Computed values

1. triclinic Ta9Zn2 [P-1]: r²SCAN G 53 GPa, Young modulus 145 GPa
2. Pb(SCN)2 [C2/c]: r2SCAN+rVV10 G 16.2 GPa, Young modulus 41.9 GPa, Poisson coefficient 0.29, theoretical density 4.18 g/cm3, K 30.1 GPa, universal anisotropic index 0.96; vs measured: density 3.82 g/cm³ (298 K)
3. rhombohedral CdGa4P4S [R3m]: r²SCAN G 46.4 GPa, Young modulus 117 GPa, Poisson coefficient 0.26, theoretical density 4.30 g/cm3, K 81.4 GPa, universal anisotropic index 0.56
4. SiAs4Se8 [F-43m]: r2SCAN+rVV10 G 8 GPa, Young modulus 23 GPa
5. Fe3Pd5 [Cmmm]: r²SCAN G 65.6 GPa, Young modulus 176 GPa, Poisson coefficient 0.34, theoretical density 10.3 g/cm3, K 180 GPa, universal anisotropic index 0.70
6. tetragonal Mn3Ge [I4/mmm]: r²SCAN G 83.6 GPa, Young modulus 204 GPa, Poisson coefficient 0.22, theoretical density 7.68 g/cm3, K 120 GPa, universal anisotropic index 0.73; vs measured: Mn3Ge (hexagonal kagome, antiferromagnetic, P63/mmc): bulk modulus 65.9 GPa (single crystal, 300 K, resonant ultrasound spectroscopy)
7. hexagonal ZrNi6In2Ga4 [P6/mmm]: r2SCAN+rVV10 G 72 GPa, Young modulus 186 GPa
8. monoclinic TiTaNb3 [C2/m]: r²SCAN G 40.1 GPa, Young modulus 111 GPa, Poisson coefficient 0.39, theoretical density 9.45 g/cm3, K 167 GPa, universal anisotropic index 0.69
9. triclinic VMoO5F [P1]: r2SCAN+rVV10 G 46.3 GPa, Young modulus 111 GPa
10. hexagonal BiInO2 [P6_3/mmc]: PBEsol G 40 GPa, Young modulus 109 GPa
11. Ba4Pd [I4/mmm]: r2SCAN+rVV10 G 7.9 GPa, Young modulus 19.3 GPa, Poisson coefficient 0.23, theoretical density 4.10 g/cm3, K 11.2 GPa, universal anisotropic index 0.29
12. triclinic Fe3O3(OH)3·H2O [P1]: r2SCAN+U+rVV10 G 62 GPa, Young modulus 157 GPa
13. Ti2NiAl3 [P63/mmc]: r²SCAN G 101 GPa, Young modulus 243 GPa, Poisson coefficient 0.20, theoretical density 4.40 g/cm3, K 133 GPa, universal anisotropic index 0.01
14. triclinic Ag3AuF12 [P-1]: r²SCAN G 10.7 GPa, Young modulus 27.8 GPa, Poisson coefficient 0.30, theoretical density 5.39 g/cm3, K 19.9 GPa, universal anisotropic index 5.4
15. monoclinic ScMo2O6 [P2_1/c]: r²SCAN G 109 GPa, Young modulus 281 GPa
16. DyRh3Si2 [P6/mmm]: r²SCAN G 111 GPa, Young modulus 279 GPa, Poisson coefficient 0.26, theoretical density 9.23 g/cm3, K 191 GPa, universal anisotropic index 0.08
17. rhombohedral La8Ir3PtTe4 [R-3m]: r2SCAN+rVV10 G 28.4 GPa, Young modulus 74.8 GPa, Poisson coefficient 0.32, theoretical density 8.25 g/cm3, K 67.9 GPa, universal anisotropic index 0.44
18. orthorhombic potassium difluorophosphate [Pnma]: r²SCAN G 6.7 GPa, Young modulus 18.0 GPa, Poisson coefficient 0.35, theoretical density 2.51 g/cm3, K 17.2 GPa, universal anisotropic index 2.2
19. monoclinic LaMoB3 [P2_1/m]: r²SCAN G 129 GPa, Young modulus 311 GPa, Poisson coefficient 0.20, theoretical density 7.26 g/cm3, K 174 GPa, universal anisotropic index 0.19
20. wurtzite cadmium(II) telluride: r2SCAN+rVV10 G 13.1 GPa, Young modulus 35.6 GPa, Poisson coefficient 0.36, theoretical density 5.75 g/cm3, K 42.3 GPa, universal anisotropic index 0.28; vs measured: density 5.9 g/cm³ (wurtzite, 300 K); CdTe (F-43m): shear modulus 14 GPa (polycrystal, 298 K), Poisson's ratio 0.4; CdTe (phase not stated): bulk modulus 42.4 GPa (298 K, adiabatic, from measured elastic constants); CdTe (zincblende, F-43m): Young's modulus 37 GPa
21. BaRu4B4 [P42/n]: r²SCAN G 89.5 GPa, Young modulus 235 GPa, Poisson coefficient 0.31, theoretical density 8.25 g/cm3, K 207 GPa, universal anisotropic index 0.30
22. orthorhombic ordered InSb0.25P0.75 [Amm2]: r2SCAN+rVV10 G 30 GPa, Young modulus 77 GPa
23. rhombohedral Fe2Co4AlSi [R-3m]: r²SCAN G 125 GPa, Young modulus 314 GPa, Poisson coefficient 0.26, theoretical density 7.50 g/cm3, K 219 GPa, universal anisotropic index 0.55
24. CoPtSe4 [C2/m]: r2SCAN+rVV10 G 34.8 GPa, Young modulus 88.9 GPa, Poisson coefficient 0.28, theoretical density 8.25 g/cm3, K 56.3 GPa, universal anisotropic index 2.0